DFT results

ReTaHf4Te4 [#65]
functional: r2SCAN+rVV10
remark: the magnetic order is undecided
net spin moment: 0.02 Bohr magnetons per atom

RbI2 [#139]
functional: DFT-HSE06
theoretical direct band gap: 2.12 eV
theoretical electronic band gap Eg with SOC included: 1.91 eV
theoretical SOC-corrected minimum direct gap: 1.94 eV

CdLi2GeS3Se [#8]
functional: SevenNet-0 (machine-learned potential)
lowest optical-branch frequency at the BZ center (negative for an imaginary mode): 62.27 cm^-1

Mn3GeI8 [#166]
functional: r2SCAN+U+rVV10
formation enthalpy: -0.71 eV per atom

In2MnO5 [#62]
functional: r2SCAN+U
minimum Mn–O interatomic distance: 1.82 Å
minimum In–O interatomic distance: 2.07 Å

Ga2YLa [#38]
functional: DFT-r2SCAN
K0: 58 GPa

Ti4CAs3 [P63/mmc]
functional: DFT-r2SCAN
net spin moment: 0.20 Bohr magnetons per atom

AgWP2O8 [#12]
functional: DFT-HSE06
theoretical band gap: 1.72 eV

epsilon-Cu3Sb
functional: DFT-r2SCAN
formation enthalpy: 0.10 eV per atom
measured: Cu3Sb (phase not stated): formation enthalpy -2.5 kcal/mol (298 K)

Ba4Se3 [#12], with the lattice vectors of Sr4Se3
functional: DFT-PBEsol
mean nearest-neighbour distance: 3.077 Å
Ba-site bond distance averaged over the first neighbor shell: 3.105 Å

Mg3ZnAl3Ge2 [P-62m]
functional: DFT-r2SCAN
colour parameter L*: 83
a*: -1
CIELAB b*: -6
C* (CIELAB color): 7

AlFe3Sc2 [#194]
functional: DFT-r2SCAN
resistivity × MFP, worst axis: 38.4 ×10⁻¹⁶ Ω m²

Mg3Hg2Se5 [C2]
functional: r2SCAN+rVV10
K0: 51 GPa

Rb2CeSc2S6 [C2/m], at 300 K
functional: r2SCAN+rVV10
frequency below which phonons contribute 50% of κL in 100 nm grains: 60 cm^-1
frequency below which phonons contribute 90% of κL in 100 nm grains: 187 cm^-1

GeSnO2Br2 [#99]
functional: rev-vdW-DF2
formation enthalpy: -1.08 eV per atom

ramsdellite TiO2, -1% (100) biaxial strain
functional: DFT-HSE06
theoretical band gap: 4.18 eV
measured: unstrained TiO2 (anatase, I41/amd): band gap 3.3 eV

AlAs [P42/mnm]
functional: sX-LDA
theoretical band gap: 1.76 eV
measured: AlAs (F-43m): band gap 2.16 eV

cubic GaAs, C_Ga
functional: DD-RSH-CAM
FWHM at room temperature of the luminescence from hole capture by a centre of charge 0: 0.25 eV

ErLa2K3Se6 [#12]
functional: r2SCAN+rVV10
remark: 4f levels left out
distance to the convex hull: 9 meV atom⁻¹
ρ_calc: 4.70 g/cm3

Al5La3O12 garnet
functional: HSE06+D3
formation enthalpy: -3.40 eV per atom

SnAg3Cl8 [#21]
functional: r2SCAN+rVV10
vibrational free energy F_vib at T = 50 K: 25 meV atom⁻¹
vibrational free energy F_vib at T = 100 K: 19 meV atom⁻¹
vibrational free energy F_vib at T = 200 K: -6 meV atom⁻¹
vibrational free energy F_vib at T = 298 K: -43 meV atom⁻¹
vibrational free energy F_vib at T = 600 K: -197 meV atom⁻¹
vibrational free energy F_vib at T = 1000 K: -462 meV atom⁻¹

ScS [P63/mmc], spin-orbit: if heavy
functional: DFT-r2SCAN
Allen-Dynes logarithmic average frequency ωln (r2SCAN, any SOC correction included): 24.5 meV
product λ⟨ω²⟩ of EPC constant and mean square phonon frequency in r2SCAN, with any SOC correction: 240 meV²

BiAsTeSe2 [#160], hole carriers
functional: r2SCAN+SOC
remark: The undoped crystal's own electrons and holes change the coefficient by 10 μV/K or more up to 10¹⁸ per cm³ at 300 K, up to 10¹⁹ at 600 K and up to 10²⁰ at 900 K, and the second set's often at heavier doping and lower temperature too. Those values, of which some even have their sign reversed, hang on the gap, and on giving electrons and holes the same relaxation time. r2SCAN usually makes a gap too narrow. HSE06 gives these bands a gap of 0.24 eV
S (600 K, doping 1e+19 cm⁻³): 274 μV/K
S (600 K, doping 1e+20 cm⁻³): 228 μV/K
S (600 K, doping 1e+21 cm⁻³): 86 μV/K

GaPt2MgSr [#119]
functional: DFT-r2SCAN
hyperbolic bandwidth: 0.00 eV
average interband ε₂ between 800 and 2500 nm: 28